Computed values

## copper (Cu) (Fm-3m)
r²SCAN+D4 results
compressional wave velocity v_p: 5.20 km s⁻¹
transverse sound speed c_T: 2.54 km s⁻¹
Debye temp.: 372 K
measured: longitudinal speed of sound 4759 m/s (annealed), transverse speed of sound 2.325 km/s (polycrystal, 295 K), Debye temperature 315 K (3-layer polytype, calorimetric, fitted where Cm = half of 3R)

## C8H16N2O2S2 (P21/c)
r²SCAN+rVV10 results
principal EFG component V_zz at the O site: -15.3 ×10²¹ V/m²
EFG asymmetry parameter η at the O site: 0.97
magnitude of the O quadrupole coupling constant: 9.50 MHz
highest nuclear quadrupole resonance frequency of oxygen: 2.53 MHz
principal EFG component V_zz at the N site: -5.18 ×10²¹ V/m²
EFG asymmetry parameter η at the N site: 0.42

## LuRhPtAu (Pmmm)
HSE results
average DOS within approximately ±0.2 eV of the Fermi level: 0.469 states/eV per atom
mean Fermi speed: 5.243 10⁵ m/s
shear modulus (VRH average): 76.09 GPa
modulus of elasticity (Hill average): 198.5 GPa
ν_VRH: 0.304
aggregate compressional wave velocity V_P: 4.056 km s⁻¹

## NiCO3 (R-3c), +2% uniaxial strain along [1-100]
MACE-MPA-0 (machine-learned potential) results
remark: not the ground state
elastic strain energy: 2.367 meV per atom
uniaxial normal stress (compression negative): 4.141 GPa

## LaMnC (P-1)
r²SCAN results
mass per unit volume: 6.31 g/cc

## KSmPdO3 (C2/m)
r²SCAN results
mean onsite force constant of the potassium atoms: 47 N/m
mean onsite force constant of the samarium atoms: 199 N/m
mean onsite force constant of the palladium atoms: 343 N/m
mean onsite force constant of the oxygen atoms: 165 N/m

## Au4In (C2/m)
r²SCAN results
length of lattice vector a: 9.362 Å
lattice constant b: 4.151 Å
unit cell dimension c: 6.620 Å

## Ni3FeSe4 (P-43m)
r²SCAN results
rigidity modulus: 19.6 GPa
Young's modulus: 51.2 GPa
Poisson's ratio ν: 0.31
mass per unit volume: 5.86 g/cc
K: 44.4 GPa
A_U: 0.19

## Na2NiCl5 (I4mm)
HISS results
remark: doubtful: it relaxed to a cell whose proportions differ from the given one's by over 8%
electron band mass: 1.85 mₑ

## CaRh6As4 (P-6m2)
r²SCAN results
relative increase in electrical resistivity with temperature at 300 K: 0.36 % per K
electrical resistivity at 77 K: 11 μΩ·cm
300 K resistivity of a 8 nm line along the most conductive of the three axes: 84 μΩ·cm
current-weighted electron mean free path at 300 K: 3.4 nm
Drude scattering time τ at 300 K: 8.2 fs
κ_el at 300 K from the Wiedemann–Franz relation: 12 W/(m·K)

## NiAuGa (C2/m)
r²SCAN results
formation energy from the elements: -0.2 eV atom⁻¹

## ZnTi4N3 (P6_3/mmc)
LDA results
rigidity modulus: 127 GPa
Young's modulus: 318 GPa

## Rb2BiUTe4 (P2/m)
r²SCAN+rVV10 shifted to the HSE06 gap results
principal refractive index at 589 nm (4° from a): 2.56
refractive index at 589 nm nearly normal to the ab plane: 2.71
refractive index along the b axis at 589 nm: 2.73

## La2CuInSe4 (Cmcm)
r²SCAN+rVV10 results
m_e* (DOS): 1.8 mₑ
N_c at 300 K: 6.2e+19 per cm³
energy separation to the next conduction band: 0.00 eV
effective mass (holes): 1.0 mₑ
effective hole mass for density of states calculations: 1.0 mₑ
N_v at 300 K: 2.7e+19 per cm³

## ordered ZnSn0.5Ge0.5As2 (I-4)
r²SCAN results
∂E_g/∂p: 86.8 meV/GPa
calculated derivative of the band gap with respect to ln V: -5.72 eV
calculated rate of change of the minimum vertical gap with the natural logarithm of volume: -5.72 eV
K: 65.8 GPa

## CaBi2O4 (C2/m), hole transport
r²SCAN + spin-orbit coupling results
Seebeck coefficient (1e+18 cm⁻³ doping, 900 K): 845 uV/K
Seebeck coefficient (1e+19 cm⁻³ doping, 900 K): 646 uV/K
Seebeck coefficient (1e+20 cm⁻³ doping, 900 K): 448 uV/K
Seebeck coefficient (1e+21 cm⁻³ doping, 900 K): 252 uV/K